As measured, UAlNi4 (UNi5 type (AuBe5 type), cubic, F-43m, Z = 4, X-ray diffraction) is found to have a unit cell volume of 315.8 Å³. Li2P2PdO7 (Imma, 48 atoms per cell, powder XRD) was studied experimentally, and its unit cell volume equals 548.2 Å³.